Computed values

[DFT-r2SCAN] SrMg6Zn6 (space group Immm): unscreened free-carrier plasma energy ħω_p = 5.36 eV, minimum unscreened plasma energy over polarizations = 4.93 eV, ħω of the lowest plasmon = 11.66 eV, plasmonic quality factor −ε_1/ε_2 at 633 nm = 1.3, α_s (opaque sample) = 21 %, luminous transmittance T_lum for a 10 nm thin film = 19 %
[r2SCAN+rVV10] K2Y2NpS6 (space group C2/m): b-axis electron effective mass = 2.0 m_e, m_e*[100] = 5.6 m_e
[DD-RSH-CAM] coesite (SiO2) (space group C2/c): calculated smallest direct gap = 10.64 eV, 50th-percentile optical transition energy = 18.62 eV [measured: SiO2 (P42/mnm): optical gap 8.75 eV (single crystal, 290 K, optical absorption threshold)]
[DFT-r2SCAN] Sc2RuNi (space group P4/mmm): elastic tensor component C13 = 76.38 GPa, elastic tensor component C33 = 241.5 GPa, elastic tensor component C44 = 51.72 GPa, ν_H = 0.291, longitudinal wave velocity of the polycrystalline aggregate = 5.834 km/s, S-wave velocity of the polycrystalline material = 3.166 km/s
[MACE-MPA-0 (machine-learned potential)] D019 Ti3Sn (space group P63/mmc), nickel substituting for tin, 1 in 6: ΔE_sub = 1.3 eV
[r2SCAN+rVV10] Ba6PtP (space group C2/m): average QTAIM charge of Ba = 0.64 e, average QTAIM charge of Pt = -1.92 e, average QTAIM charge of P = -1.95 e
[r2SCAN+U+rVV10] LiTi2Br8 (space group C2/m): Ti local moment = 0.48 Bohr magnetons
[DFT-HSE06] příbramite (CuSbSe2) (space group Pnma), Sb on Cu's site (remark: further charges may be stable): (+2/+1) charge transition level above the VBM = 1.17 eV, (+2/+1) charge transition level below the CBM = 0.04 eV, (+1/0) charge transition level above the VBM = 1.20 eV, (+1/0) charge transition level below the CBM = 0.01 eV